DFT results

At the HSE06 + spin-orbit coupling level, hole carriers in Ag2F5In (Cmcm) shows a thermopower at 600 K for a doping level of 1e+18 cm⁻³ of 774 uV/K, a thermopower at 600 K for a doping level of 1e+19 cm⁻³ of 575 uV/K, a thermopower at 600 K for a doping level of 1e+20 cm⁻³ of 376 uV/K and a thermopower at 600 K for a doping level of 1e+21 cm⁻³ of 174 uV/K.
At the HSE06 level, triclinic copper tungstate shows an electronic contribution to the dielectric constant of 4.85, a RI of 2.20, a birefringence Δn of 0.264, a sub-bandgap reflectance of 0.141 and an electronic dipole polarizability of 8.96 Å³ per formula unit. As measured, it has an electronic permittivity of 4.5 (along c, fit to index dispersion from interference fringes).
According to r2SCAN, AsOY2 (Pmmn) has an average QTAIM atomic volume of Y of 16.0 Å^3, an average QTAIM atomic volume of As of 36.2 Å^3 and an average QTAIM atomic volume of O of 15.7 Å^3.
At the r2SCAN+D4 level, a (1 1 0)-oriented Fr2Te3 surface (Cmc2_1) (6.9 Å thick film) shows a surface energy σ of 0.19 J/m².
At the r2SCAN+rVV10 level, RbCl(100) on a Ca4Sb2O(001) substrate, lattice match 2 shows an ideal work of separation (W_sep) of 0.248 J/m², a minimum atom–atom distance between film and substrate of 2.92 Å and a potential step due to the interface dipole of -1.36 eV.
According to r2SCAN, MgSO4 (magnesium sulfate) (I4_1/amd) has an E_form of -2.05 eV atom⁻¹. As measured, MgSO4 (phase not stated) has a formation enthalpy of -1278 kJ/mol, or -2.208 eV/atom (298 K).
At the HSE06 level, Np2PaRb3Se6 (C2/m) shows a computed VBM–CBM gap of 0.00 eV.
According to r2SCAN+U, Mn3O10Se3 (C2/m) has a 44 component of the elastic stiffness tensor in Voigt notation of 32.8 GPa, a 55 component of the elastic stiffness tensor in Voigt notation of 22.4 GPa, a 66 component of the elastic stiffness tensor in Voigt notation of 21.6 GPa, a 15 component of the elastic stiffness tensor in Voigt notation of -0.8 GPa, a 25 component of the elastic stiffness tensor in Voigt notation of 4.1 GPa and a 35 component of the elastic stiffness tensor in Voigt notation of -3.3 GPa.
At the r2SCAN level, PdPt2Zn3Zr3 (P-62m) shows an average imaginary part of the interband relative permittivity (800–2500 nm) of 36.
According to mBEEF, Sr2H4SeS3 (Cm) (-3% uniaxial strain along [001], other dimensions held) has a computed VBM–CBM gap of 3.90 eV.
According to r2SCAN, Co3Ru (I4/mmm) has a total magnetic moment per atom of 1.78 μB per atom.
At the r2SCAN level, Sr2Zn5In (Cmcm) shows an E_form of -0.28 eV atom⁻¹.
At the r2SCAN+rVV10 level, CaLa2N (P-3m1) shows an average Bader charge of La of 0.97 e and an average Bader charge of N of -1.87 e.
According to r2SCAN+U, MnO6Sr2Ti (P4/mmm) has a Mn NQCC (absolute value) of 28.1 MHz, a frequency of the uppermost Mn NQR line of 8.44 MHz, a principal EFG component V_zz at the Ti site of -2.62 ×10²¹ V/m², a (V_xx − V_yy)/V_zz at the Ti site of 0.00, a Ti NQCC (absolute value) of 15.7 MHz and a frequency of the uppermost Ti NQR line of 3.35 MHz.
According to r2SCAN with HSE06 band edges, the Dy_Cd defect in BeCdP4Si2 (I-4) (under the most favorable growth conditions for the defect) has a defect formation energy at mid-gap of 2.11 eV.
At the r2SCAN+rVV10 level, Nb2O5–TiO2–SiO2 glass (30.7 mol% Nb2O5, 49.7 mol% TiO2, 19.6 mol% SiO2) (remark: a learned potential made the glass) shows an electronic contribution to the dielectric constant of 4.37 and an ε_s of 19.9.